formula, symmetry, system, functional, remark, result, expt.
rhombohedral Cu2TcCl6, #148, -, r2SCAN+rVV10, -, E_hull 0.0 meV per atom; cohesive energy of the solid 3.42 eV atom⁻¹; density 3.82 g/cm³, -
non-crystalline Sn0.57Zn0.2Ga0.14Al0.09O1.685, -, -, r2SCAN+rVV10, a learned potential made the glass, harmonic lattice specific heat C_V at 500 K 0.495 kJ/(kg K); harmonic lattice specific heat C_V at 600 K 0.512 kJ/(kg K), -
tetragonal LaAg5Cl8, #82, -, DFT-r2SCAN, -, ab-plane effective electron mass 0.38 m₀; electron m* (∥ c) 0.34 m₀, -
monoclinic wolframite-type copper tungstate, #13, -, r2SCAN+U, -, maximum magnetic moment on an individual atom 0.74 μB; magnetization 0.00 T; energy change from FM to the most stable non-FM ordering -9 meV per magnetic atom, CuWO4 (P-1): ordered moment = 0.67 μB (for Cu)
monoclinic PdAu8In2, #12, -, DFT-r2SCAN, -, ratio of absorption cross-section to particle volume for a small sphere suspended in water at wavelengths of 400 to 700 nm 23 μm²/μm³; ratio of absorption cross-section to particle volume for a small sphere suspended in water at wavelengths of 700 to 1350 nm 2.8 μm²/μm³, -
orthorhombic AgPtPS2, #36, -, DFT-r2SCAN, -, effective mass of electrons 0.33 m₀, -
tetragonal Rh2HfGa, #123, -, DFT-r2SCAN, -, V_zz at the Ga nucleus 2.71 ×10²¹ V/m²; EFG asymmetry parameter η at the Ga site 0.00; magnitude of the Ga quadrupole coupling constant 11.2 MHz; highest-frequency Ga NQR line 5.61 MHz, -
triclinic AgCu3In4Te8, #1, p-type transport, HSE06 with spin–orbit coupling, -, 600 K Seebeck coefficient when doped to 1e+18 carriers per cubic centimeter 531 μV K⁻¹; 600 K Seebeck coefficient when doped to 1e+19 carriers per cubic centimeter 335 μV K⁻¹; 600 K Seebeck coefficient when doped to 1e+20 carriers per cubic centimeter 157 μV K⁻¹; 600 K Seebeck coefficient when doped to 1e+21 carriers per cubic centimeter 50 μV K⁻¹, -
triclinic C9H14N2O2S2, #2, -, r2SCAN+rVV10, -, average C Bader charge 0.43 e; average H Bader charge 0.07 e; average O Bader charge -1.19 e; average N Bader charge -1.25 e; average S Bader charge 0.01 e, -
tetragonal Sr2La4Bi3N2, #139, -, r2SCAN+rVV10, -, modulus of rigidity (G) 30.4 GPa; elastic modulus 77.2 GPa; negative ratio of transverse to axial strain 0.27; density 6.89 g/cm³; inverse volume compressibility 55.7 GPa; universal elastic anisotropy (A_U) 0.30, -
cubic cadmium selenide, #216, "ε_[110] = +3%, uniaxial", PBE0, -, lowest zone-centre optic mode frequency (negative when imaginary) 157.7 1/cm, -
monoclinic Ta3MnO8, #8, -, DFT-r2SCAN, not the ground state, density 7.423 g/cm³; average distance from each atom to its closest neighbor 1.926 Å; a-axis lattice constant 12.56 Å; b 3.946 Å; c-axis lattice parameter 6.822 Å; interaxial angle β in the conventional cell 106.2 degrees, -
RuGa2, P4/mmm, -, r2SCAN-L, -, DOS near E_F (about ±0.4 eV) 0.390 states/eV per atom, -
BaPbRu2O6, P3m1, -, SG4, -, volume 14.4 Å³ per atom, -
hexagonal LaIr6Ge6, #191, -, DFT-r2SCAN, -, "plasma energy ħω_p 4.46 eV; rms band velocity at the Fermi level 7.10 ×10⁵ m/s; electrical resistivity times electron MFP 20.1 ×10⁻¹⁶ Ω m²; ħω_p,min 2.07 eV; largest principal value of ω_p 7.14 eV; ρλ along the most favorable axis 8.56 ×10⁻¹⁶ Ω m²", -
"F-43m ThNiSn(100) on P63mc CdS(10-10), fit 2", -, -, r2SCAN+rVV10, -, work of separation per unit area 1.22 J m⁻²; shortest film–substrate distance 2.19 Å; interface dipole potential -1.06 eV, -
Cu(111) on CaNb2O4(011), -, -, r2SCAN+rVV10, this method failed a lab check: work of separation, work of separation per unit area 1.73 J m⁻², -
CsKTl2F4, P2/m, -, DFT-r2SCAN, -, average Cs Bader charge 0.88 e; average K Bader charge 0.88 e; average Tl Bader charge 0.82 e; average F Bader charge -0.85 e, -
rhombohedral Ga4BP4Sb, #160, at p = 12 GPa, r2SCAN+SOC, -, volume 17.9 Å³ per atom, -
trigonal In2Sn7, #162, -, HSE12s+SOC, -, computed band gap E_g 0.00 eV, -
monoclinic RbTl2U3Se8, #8, -, r2SCAN+rVV10, -, U 5f orbital occupancy per atom 2.8; normalized first moment of the occupied U 5f projected density of states about E_F -0.93 eV; Se 4p orbital occupancy per atom 4.4; normalized first moment of the occupied Se 4p projected density of states about E_F -2.33 eV, -
Zr0.7Y0.3O1.85/Ge, -, -, DFT-r2SCAN, a learned potential made the glass; this method failed its lab check, mass density of the insulator 5.162 g/cm³; optical dielectric constant of the insulator 4.233, -
orthorhombic Sc3PdSe, #63, -, DFT-r2SCAN, -, reflectivity (450 nm) 33 %; reflectivity (550 nm) 34 %; reflectivity (633 nm) 44 %; reflectivity (650 nm) 47 %, -
(0001)-oriented hexagonal TaMnFe3Ge surface, #186, -, r2SCAN+rVV10, -, γ_surf 2.65 J m⁻², -